Simulation summary

At the r²SCAN level, FePd4Zn (P4/mmm) (remark: metallic, and in good metals electrons carry most of the heat) shows a bulk over shear modulus of 3.23, a longitudinal sound speed of 4.76 km/s, a transverse sound speed of 2.23 km/s, a mean sound speed of 2.51 km/s, a Debye temperature of 308 K and a minimum lattice thermal conductivity of 0.87 W/(m K).

According to r2SCAN+U, Ag2CoAlF7 (P-1) has a bulk over shear modulus of 2.84, a longitudinal sound speed of 4.74 km/s, a transverse sound speed of 2.32 km/s, a mean sound speed of 2.61 km/s, a Debye temperature of 333 K and a minimum lattice thermal conductivity of 0.96 W/(m K).

At the r²SCAN level, ZnV2Se4 (I41/amd) (remark: metallic, and in good metals electrons carry most of the heat) shows a bulk over shear modulus of 2.49, a longitudinal sound speed of 4.56 km/s, a transverse sound speed of 2.33 km/s, a mean sound speed of 2.61 km/s, a Debye temperature of 281 K and a minimum lattice thermal conductivity of 0.67 W/(m K).

According to r²SCAN, La2Al3Sn3 (Pmmm) (remark: metallic, and in good metals electrons carry most of the heat) has a bulk over shear modulus of 2.43, a longitudinal sound speed of 3.91 km/s, a transverse sound speed of 2.01 km/s, a mean sound speed of 2.25 km/s, a Debye temperature of 230 K and a minimum lattice thermal conductivity of 0.52 W/(m K).

At the r²SCAN level, Pd5Sb (Cmmm) (remark: metallic, and in good metals electrons carry most of the heat) shows a bulk over shear modulus of 3.98, a longitudinal sound speed of 4.44 km/s, a transverse sound speed of 1.92 km/s, a mean sound speed of 2.17 km/s, a Debye temperature of 258 K and a minimum lattice thermal conductivity of 0.73 W/(m K).

At the r²SCAN level, Ca5Mg4 (C2/m) (remark: metallic, and in good metals electrons carry most of the heat) shows a bulk over shear modulus of 2.31, a longitudinal sound speed of 4.81 km/s, a transverse sound speed of 2.52 km/s, a mean sound speed of 2.82 km/s, a Debye temperature of 262 K and a minimum lattice thermal conductivity of 0.53 W/(m K).

According to r²SCAN, Y2Rh4PtB4 (Fmmm) (remark: metallic, and in good metals electrons carry most of the heat) has a bulk over shear modulus of 2.27, a longitudinal sound speed of 5.86 km/s, a transverse sound speed of 3.09 km/s, a mean sound speed of 3.46 km/s, a Debye temperature of 430 K and a minimum lattice thermal conductivity of 1.2 W/(m K).

According to r²SCAN, YCuSe2 (P2/m) has a bulk over shear modulus of 1.99, a longitudinal sound speed of 4.22 km/s, a transverse sound speed of 2.31 km/s, a mean sound speed of 2.58 km/s, a Debye temperature of 270 K and a minimum lattice thermal conductivity of 0.61 W/(m K).

At the r²SCAN level, Ba3SrF8 (I4/mmm) shows a bulk over shear modulus of 2.33, a longitudinal sound speed of 4.58 km/s, a transverse sound speed of 2.40 km/s, a mean sound speed of 2.68 km/s, a Debye temperature of 300 K and a minimum lattice thermal conductivity of 0.74 W/(m K).

According to r2SCAN+U, Ca2ZrWO6 (P21/c) has a bulk over shear modulus of 2.15, a longitudinal sound speed of 6.80 km/s, a transverse sound speed of 3.64 km/s, a mean sound speed of 4.07 km/s, a Debye temperature of 522 K and a minimum lattice thermal conductivity of 1.5 W/(m K).

At the r²SCAN level, La2Ti2O5Se2 (C2/m) shows a bulk over shear modulus of 2.08, a longitudinal sound speed of 4.90 km/s, a transverse sound speed of 2.65 km/s, a mean sound speed of 2.96 km/s, a Debye temperature of 341 K and a minimum lattice thermal conductivity of 0.85 W/(m K).

At the r²SCAN level, Co4NiIn5 (P4/mmm) (remark: metallic, and in good metals electrons carry most of the heat) shows a bulk over shear modulus of 1.85, a longitudinal sound speed of 4.55 km/s, a transverse sound speed of 2.55 km/s, a mean sound speed of 2.84 km/s, a Debye temperature of 341 K and a minimum lattice thermal conductivity of 0.88 W/(m K).

According to r2SCAN+U, Sr3Co2NbO9 (C2) has a bulk over shear modulus of 1.94, a longitudinal sound speed of 6.50 km/s, a transverse sound speed of 3.60 km/s, a mean sound speed of 4.01 km/s, a Debye temperature of 519 K and a minimum lattice thermal conductivity of 1.4 W/(m K).

At the r²SCAN level, Ag2In2GeO6 (C2/m) shows a bulk over shear modulus of 2.96, a longitudinal sound speed of 4.56 km/s, a transverse sound speed of 2.20 km/s, a mean sound speed of 2.47 km/s, a Debye temperature of 301 K and a minimum lattice thermal conductivity of 0.84 W/(m K).

At the r²SCAN level, Ba2Mg3In2 (C2/m) (remark: metallic, and in good metals electrons carry most of the heat) shows a bulk over shear modulus of 1.71, a longitudinal sound speed of 3.45 km/s, a transverse sound speed of 1.98 km/s, a mean sound speed of 2.19 km/s, a Debye temperature of 204 K and a minimum lattice thermal conductivity of 0.40 W/(m K).

According to r²SCAN, Ta4WMo5 (P4/mmm) (remark: metallic, and in good metals electrons carry most of the heat) has a bulk over shear modulus of 2.59, a longitudinal sound speed of 5.23 km/s, a transverse sound speed of 2.64 km/s, a mean sound speed of 2.96 km/s, a Debye temperature of 346 K and a minimum lattice thermal conductivity of 0.90 W/(m K).

At the r2SCAN+rVV10 level, Y6SbSe5 (C2/m) (remark: metallic, and in good metals electrons carry most of the heat) shows a bulk over shear modulus of 2.08, a longitudinal sound speed of 4.77 km/s, a transverse sound speed of 2.58 km/s, a mean sound speed of 2.88 km/s, a Debye temperature of 295 K and a minimum lattice thermal conductivity of 0.65 W/(m K).

At the r²SCAN level, ScPdAl3 (Pnma) (remark: metallic, and in good metals electrons carry most of the heat) shows a bulk over shear modulus of 2.23, a longitudinal sound speed of 6.17 km/s, a transverse sound speed of 3.27 km/s, a mean sound speed of 3.65 km/s, a Debye temperature of 418 K and a minimum lattice thermal conductivity of 1.0 W/(m K).

According to r²SCAN, cubic stannic oxide (Pa-3) has a bulk over shear modulus of 1.96, a longitudinal sound speed of 7.15 km/s, a transverse sound speed of 3.94 km/s, a mean sound speed of 4.40 km/s, a Debye temperature of 587 K and a minimum lattice thermal conductivity of 1.7 W/(m K). When SnO2 (P42/mnm) is measured, the mean speed of sound is 4.184 km/s (polycrystal, ultrasonic) and the Debye temperature is 570 K. When SnO2 (rutile, P42/mnm) is measured, the longitudinal speed of sound is 7.062 km/s (298 K, Hill average from single-crystal constants, ultrasonic pulse) and the transverse speed of sound is 3.75 km/s (polycrystal).

According to r2SCAN+rVV10, NiSbSe4 (P2/m) (remark: metallic, and in good metals electrons carry most of the heat) has a bulk over shear modulus of 1.84, a longitudinal sound speed of 3.38 km/s, a transverse sound speed of 1.90 km/s, a mean sound speed of 2.11 km/s, a Debye temperature of 221 K and a minimum lattice thermal conductivity of 0.50 W/(m K).

At the r2SCAN+rVV10 level, CaCd(OH)2Cl2 (P3m1) shows a bulk over shear modulus of 2.51, a longitudinal sound speed of 4.70 km/s, a transverse sound speed of 2.40 km/s, a mean sound speed of 2.69 km/s, a Debye temperature of 323 K and a minimum lattice thermal conductivity of 0.86 W/(m K).

According to r²SCAN, Sc6Rh5Ag (Immm) (remark: metallic, and in good metals electrons carry most of the heat) has a bulk over shear modulus of 3.37, a longitudinal sound speed of 5.14 km/s, a transverse sound speed of 2.37 km/s, a mean sound speed of 2.67 km/s, a Debye temperature of 309 K and a minimum lattice thermal conductivity of 0.83 W/(m K).

According to r²SCAN, Re2P5 (P-1) has a bulk over shear modulus of 1.40, a longitudinal sound speed of 6.54 km/s, a transverse sound speed of 3.95 km/s, a mean sound speed of 4.37 km/s, a Debye temperature of 520 K and a minimum lattice thermal conductivity of 1.3 W/(m K).

According to r²SCAN, Bi3CuS5 (C2/m) has a bulk over shear modulus of 2.43, a longitudinal sound speed of 3.08 km/s, a transverse sound speed of 1.59 km/s, a mean sound speed of 1.78 km/s, a Debye temperature of 183 K and a minimum lattice thermal conductivity of 0.42 W/(m K).

At the r²SCAN level, ScHfZn4 (Pmmm) (remark: metallic, and in good metals electrons carry most of the heat) shows a bulk over shear modulus of 1.50, a longitudinal sound speed of 4.94 km/s, a transverse sound speed of 2.93 km/s, a mean sound speed of 3.25 km/s, a Debye temperature of 378 K and a minimum lattice thermal conductivity of 0.92 W/(m K).

According to r²SCAN, Y3CTe (Cmcm) (remark: metallic, and in good metals electrons carry most of the heat) has a bulk over shear modulus of 1.46, a longitudinal sound speed of 4.96 km/s, a transverse sound speed of 2.97 km/s, a mean sound speed of 3.28 km/s, a Debye temperature of 341 K and a minimum lattice thermal conductivity of 0.74 W/(m K).

At the r²SCAN level, CrZnAl2 (I-4m2) (remark: metallic, and in good metals electrons carry most of the heat) shows a bulk over shear modulus of 1.33, a longitudinal sound speed of 6.25 km/s, a transverse sound speed of 3.83 km/s, a mean sound speed of 4.23 km/s, a Debye temperature of 515 K and a minimum lattice thermal conductivity of 1.3 W/(m K).

At the r2SCAN+rVV10 level, ZrSnTe3 (Pnma) shows a bulk over shear modulus of 1.63, a longitudinal sound speed of 2.67 km/s, a transverse sound speed of 1.55 km/s, a mean sound speed of 1.72 km/s, a Debye temperature of 160 K and a minimum lattice thermal conductivity of 0.31 W/(m K).

At the r2SCAN+rVV10 level, C14H18CuN4O14 (P-1) shows a bulk over shear modulus of 2.79, a longitudinal sound speed of 3.60 km/s, a transverse sound speed of 1.77 km/s, a mean sound speed of 1.99 km/s, a Debye temperature of 283 K and a minimum lattice thermal conductivity of 0.91 W/(m K).

At the r²SCAN level, K2Ca2(CO3)3 (R3) shows a bulk over shear modulus of 2.55, a longitudinal sound speed of 5.34 km/s, a transverse sound speed of 2.71 km/s, a mean sound speed of 3.04 km/s, a Debye temperature of 383 K and a minimum lattice thermal conductivity of 1.1 W/(m K).

According to r2SCAN+U, MnInF3 (Pm-3m) has a bulk over shear modulus of 2.79, a longitudinal sound speed of 4.69 km/s, a transverse sound speed of 2.31 km/s, a mean sound speed of 2.59 km/s, a Debye temperature of 311 K and a minimum lattice thermal conductivity of 0.84 W/(m K).

At the r²SCAN level, Ag2InSn (Amm2) (remark: metallic, and in good metals electrons carry most of the heat) shows a bulk over shear modulus of 4.31, a longitudinal sound speed of 3.16 km/s, a transverse sound speed of 1.33 km/s, a mean sound speed of 1.50 km/s, a Debye temperature of 161 K and a minimum lattice thermal conductivity of 0.42 W/(m K).